* Al4GeO8 [No. 12], F on the O site (FO), Wyckoff position 4i (0.17, 0, 0.22): r²SCAN with HSE06 band edges photoluminescence linewidth at 300 K for recombination of a valence-band hole with the defect in charge state -1 0.85 eV
* La2SnO2 [No. 139]: r2SCAN average Bader charge of La 1.95 e, average Bader charge of Sn -1.19 e, average Bader charge of O -1.35 e
* ZrTaN [No. 129]: isotropic Eliashberg theory in r²SCAN Tc (isotropic Migdal–Eliashberg) 1.9 K
* Y4Ge3Si [Pmm2]: r2SCAN n(Si 3p) per atom summed over filled states 2.9, silicon 3p band centre (filled states only, Fermi level at zero) -2.86 eV
* Co8Rh15WS32 [R-3m]: r2SCAN computed energy band gap 0.0 eV
* Rb2NaGdH6 [No. 225]: an estimate of Ce³⁺'s light (PBEsol ΔSCF and a learned potential's force constants) (remark: in a strongly distorted host) Ce(III) luminescence Stokes shift (est.) 0.40 eV, est. emission FWHM per band (Ce³⁺ doublet, 300 K) 373 meV
* melt-quenched amorphous Al25Hf12.5O62.5 (at.%), Lu on the Hf site (LuHf), ⟨…⟩ over sites: HSE06 (remark: this method failed its lab check; a learned potential made the glass) transition level ε(0/1-) measured from the VBM 0.98 eV, transition level ε(0/1-) measured down from the CBM 4.75 eV
* amorphous Hf82Lu18 oxynitride with 50% N: r²SCAN+rVV10 (remark: a learned potential made the glass) specific heat capacity in the harmonic approximation at 100 K 0.109 J/g·K, specific heat capacity in the harmonic approximation at 150 K 0.155 J/g·K, specific heat capacity in the harmonic approximation at 200 K 0.192 J/g·K, specific heat capacity in the harmonic approximation at 250 K 0.220 J/g·K, specific heat capacity in the harmonic approximation at 300 K 0.240 J/g·K, specific heat capacity in the harmonic approximation at 400 K 0.266 J/g·K
* SrRh2As2 [No. 129]: r2SCAN energy width ΔE of the hyperbolic window 0.00 eV, average interband ε₂ between 800 and 2500 nm 32
* Ca4RuGa [No. 15]: r2SCAN n(Ru 4d) per atom summed over filled states 8.0, ruthenium 4d band centre (filled states only, Fermi level at zero) -1.74 eV, n(Ga 4s) per atom summed over filled states 1.7, gallium 4s band centre (filled states only, Fermi level at zero) -5.71 eV, n(Ga 4p) per atom summed over filled states 3.7, gallium 4p band centre (filled states only, Fermi level at zero) -1.05 eV
* SrIr4SnP2 [P4/mmm]: r2SCAN volume-normalized absorption cross section of a small nanosphere in water (400–700 nm) 14 μm²/μm³, volume-normalized absorption cross section of a small nanosphere in water (700–1350 nm) 7.7 μm²/μm³
* V3CP [No. 63], -0.5% (001) biaxial strain: PBEsol average DOS within approximately ±0.2 eV of the Fermi level 0.733 states/eV per atom, E_strain 0.671 meV per atom, direction-averaged in-plane stress σip (positive for tension) -1.827 GPa
* Sc4RhPt3 [No. 123]: r2SCAN plasma energy 6.60 eV, Fermi-surface rms average of vF 7.45 ×10⁵ m/s, product of resistivity and mean free path 8.72 ×10⁻¹⁶ Ω m², lowest free-carrier plasma energy 6.58 eV, maximum plasma frequency 6.64 eV, best-axis ρλ 8.52 ×10⁻¹⁶ Ω m²
* YZn5 [No. 191]: r2SCAN plasma frequency 5.4 eV, root-mean-square Fermi velocity 0.80 ×10⁶ m/s, spin-summed density of states at the Fermi energy 0.29 per eV per atom, λe-ph 0.40, λtr 0.40, phonon energy at 50% of the integrated transport EPC strength λtr 12 meV
* K8OBr3Cl3 [No. 166]: r²SCAN + SOC spin-orbit-induced spin splitting in the valence band 0.00 meV, linear-in-k valence-band spin-splitting parameter 0.00 eV Å, magnitude of the conduction-band spin splitting 0.00 meV, linear spin-splitting coefficient of the conduction band 0.00 eV Å
* Li6Sr3Ta2O11 [No. 51], 300 K: r2SCAN grain-interior phonon thermal conductivity parallel to a at 100 nm grain size 2.2 W m⁻¹ K⁻¹, b-axis κph within one 100 nm crystallite 2.0 W m⁻¹ K⁻¹, lattice thermal conductivity κL of an individual 100 nm crystallite along the c axis 1.8 W m⁻¹ K⁻¹
* Y4RhZn2Al [R-3m], (10-11) surface, ending in Y over Zn, Y and Rh: r2SCAN work function 3.1 eV
* HfZrFeSi2 [No. 12]: r2SCAN single-crystal elastic constant C11 276 GPa, single-crystal elastic constant C12 123 GPa, single-crystal elastic constant C13 42.8 GPa, single-crystal elastic constant C22 253 GPa, single-crystal elastic constant C23 93.9 GPa, single-crystal elastic constant C33 293 GPa
* D022 TiAl3: SCAN atomic volume 16 Å^3/atom
* MoO3-II, F on the O site (FO), Wyck. 2e, frac. coords [0.6, 0.25, 0.18]: HSE06 photoluminescence linewidth at 300 K for recombination of a valence-band hole with the defect in charge state 0 0.57 eV
* cubic InAs (100)/cubic Si (100) stack: r²SCAN+rVV10 shortest distance across the interface 2.33 Å, interface dipole Δ 0.646 eV
* cubic perovskite KNbO3, uniaxial strain ∥ [001]: +2%: PBEsol onset energy of strong light absorption (abs. coeff. 10/μm) 2.357 eV, optical reflectance for 589 nm light 25.07 %, refractive index at 589 nm 3.005, extinction coefficient k at 589 nm 0.049, refractive index at 193 nm 1.704, extinction coefficient k at 193 nm 0.529; vs lab value: unstrained KNbO3 (Amm2): refractive index 2.33 (at 633 nm)
* AgTeO2(NO3) [No. 60]: r2SCAN conduction-band density-of-states effective mass 3.3 mₑ, CB effective density of states at 300 K 1.5e+20 cm⁻³, energy separation to the next conduction band 0.00 eV, mh* 3.4 mₑ, density of states effective mass of holes 8.9 mₑ, effective density of states in the valence band at 300 K 6.6e+20 cm⁻³
* Cs3Fe2Cl9 [P-3m1]: r²SCAN+U+rVV10 B0 22 GPa
* BaAg2SbSe4 [I222], 121Sb Mössbauer spectrum: r²SCAN+rVV10 isomer shift (IS) at the Sb site relative to InSb -4.65 mm/s, quadrupolar coupling constant at the Sb nucleus 0.33 mm/s, antimony electric field gradient (Vzz) -0.76 ×10²¹ V/m², η of the EFG at Sb 0.44
* HfZrNiSi3 [Amm2]: HSE06 enthalpy of formation -0.5 eV atom⁻¹
* (010)-oriented GeSe surface [No. 36]: r²SCAN+D4 surface ionisation energy 5.0 eV; vs lab value: GeSe (orthorhombic (GeS-type, Pnma)): surface ionisation energy 5.47 eV (photoemission)
* K3CeNp2Te6 [No. 12]: r²SCAN+rVV10 conduction-band density-of-states effective mass 16 mₑ, CB effective density of states at 300 K 1.6e+21 cm⁻³, spacing of the two lowest conduction bands in the spin channel of the CBM 0.00 eV, E_CBM(opposite spin) − E_CBM 0.33 eV, mh* 9.1 mₑ, density of states effective mass of holes 4.4 mₑ
* CaIn2S4 [No. 63]: r2SCAN hull distance 27 meV per atom, cohesive energy of the solid 3.90 eV atom⁻¹, crystal density 4.34 g/cc; vs lab value: CaIn2S4 (spinel, Fd-3m): density 4.1 g/cm³
* YMn4Ge6 [I-42m]: r2SCAN orbital-resolved DOS at EF for Y 4d (eV⁻¹ per Y atom) 0.20, orbital-resolved DOS at EF for Mn 3d (eV⁻¹ per Mn atom) 0.49, orbital-resolved DOS at EF for Ge 4s (eV⁻¹ per Ge atom) 0.020, orbital-resolved DOS at EF for Ge 4p (eV⁻¹ per Ge atom) 0.15
* In4Ga2P3As3 [No. 156]: PET-OMAD-S (machine-learned potential) lowest optical phonon frequency at Γ (imaginary shown as negative) 30.04 cm^-1, lattice thermal conductivity (κxx + κyy + κzz)/3 at 300 K 13.09 W m⁻¹ K⁻¹, basal-plane (⊥ c) lattice thermal conductivity at T = 300 K 14.34 W m⁻¹ K⁻¹, c-axis lattice thermal conductivity at 300 K 10.60 W m⁻¹ K⁻¹, mean phonon thermal conductivity κph at 300 K, excluding phonon-isotope scattering 13.17 W m⁻¹ K⁻¹
* Mg3RuO5 [No. 11]: r2SCAN crystal density 4.77 g/cc, formation energy with respect to competing phases 43 meV per atom, cohesive energy of the solid 5.18 eV atom⁻¹, DOS at EF 0.15 per eV per atom